With DFT-r2SCAN, we obtain for monoclinic Ag2NbO6P (C2/m) a non-SOC r2SCAN band gap of 2.78 eV.
When WSr2O5 (Pna21) is measured, the band gap is 4.0 eV (powder, UV-vis diffuse reflectance). With DFT-r2SCAN, we obtain for orthorhombic WSr2O5 (Cmcm) a non-SOC r2SCAN band gap of 3.31 eV.
Calculations on Pb3GeO5 (P21) with DFT-r2SCAN yield a non-SOC r2SCAN band gap of 2.76 eV.
Calculations on monoclinic BiZnBa2As (P2_1/m) with DFT-r2SCAN yield a non-SOC r2SCAN band gap of 0.51 eV.
With DFT-r2SCAN, we obtain for rhombohedral NbSrLi3N3 (R-3) a non-SOC r2SCAN band gap of 2.59 eV.
With DFT-r2SCAN, we obtain for monoclinic ThSrRb2S4 (P2/m) a non-SOC r2SCAN band gap of 2.72 eV.
With DFT-r2SCAN, we obtain for CsRbTiS3 (C2/m) a non-SOC r2SCAN band gap of 1.75 eV.
With DFT-r2SCAN, we obtain for CsLuCr2O8 (P-3m1) a non-SOC r2SCAN band gap of 2.89 eV.
Calculations on monoclinic AuCuRb4As2 (C2/m) with DFT-r2SCAN yield a non-SOC r2SCAN band gap of 1.30 eV.